compound; symmetry; case; theory; remark; result; experiment
Ba2GeTe2Se2; P21/m; Te on Se's site, in the growth that favours it most; r2SCAN+rVV10 with HSE06 band edges; -; formation energy (EF = Eg/2) 0.38 eV; -
Sc₂Sn₃Se₃Te₃; C2/m, monoclinic; -; r²SCAN; -; avg. NN distance at the Sc site (6 neighbors) 2.920 angstrom; -
In4AlPAs4; Cm; +2% biaxial strain in the (001) plane, other dimensions held; GGA-PBEsol; -; "strain-induced change in total energy 8.777 meV per atom; half-trace of the in-plane stress tensor (compression negative) 2.553 GPa"; -
Mg3MoPd12; P4/mmm; -; r²SCAN; -; DOS at the Fermi level 0.74 per eV per atom; -
Ga₂NaI₈; C2/m, monoclinic; -; r2SCAN+rVV10; -; "volume magnetization μ0M 0.019 T; electron spin polarisation at εF 8 %"; -
Sc5Hf; Amm2; -; r²SCAN; -; "shear modulus G 38.1 GPa; Young's modulus (Y) 95.3 GPa; Poisson's ratio ν 0.25; ρ 4.59 g/cm3; K 63.8 GPa; universal anisotropy index A^U 0.03"; -
SnTi₃O₈; Immm, orthorhombic; vacant O site, 4i position, fractional coordinates 0, 0, 0.31; r2SCAN with HSE06 band edges; "further charges may be stable; By its imaginary polar vibration the perfect crystal would distort at 0 K, and these numbers are for the undistorted form"; "number of unpaired electrons (q = +2) 0.00; number of unpaired electrons (q = +1) 1"; -
half-Heusler BiPdDy; -; N-on-Bi substitution, growth conditions giving the lowest defect formation energy; r2SCAN with HSE06 band edges; -; defect formation energy ΔHD,q (q = 0, EF = EV) 4.32 eV; -
In₈Co; P6̄2m, hexagonal; biaxially strained by +1.5% in the (0001) plane, cell otherwise fixed; GGA-PBEsol; doubtful; strain-induced change in total energy 3.763 meV per atom; -
CrTi3Te8; R-3m; -; r2SCAN+rVV10; -; "absolute value of the nuclear quadrupole coupling constant of titanium 16.8 MHz; highest NQR transition frequency for Ti 3.60 MHz"; -
Sb2Se2Te; R-3m; -2% uniaxial strain along [11-20]; PET-OMat-S+D3(BJ) (machine-learned potential); -; cell volume per atom 28.0 Å³/atom; unstrained Sb2Se2Te (R3m): volume = 28.79 Å³/atom (diffraction)
Pd₄Ba₂Ge₃As; P4̄m2, tetragonal; -; r²SCAN; -; "electric field gradient Vzz at Ba 1.31 ×10²¹ V/m²; Ba quadrupolar asymmetry parameter ηQ 0.16; absolute value of the nuclear quadrupole coupling constant of barium 7.46 MHz; highest NQR transition frequency for Ba 3.74 MHz; electric field gradient Vzz at As -12.8 ×10²¹ V/m²; As quadrupolar asymmetry parameter ηQ 0.00"; -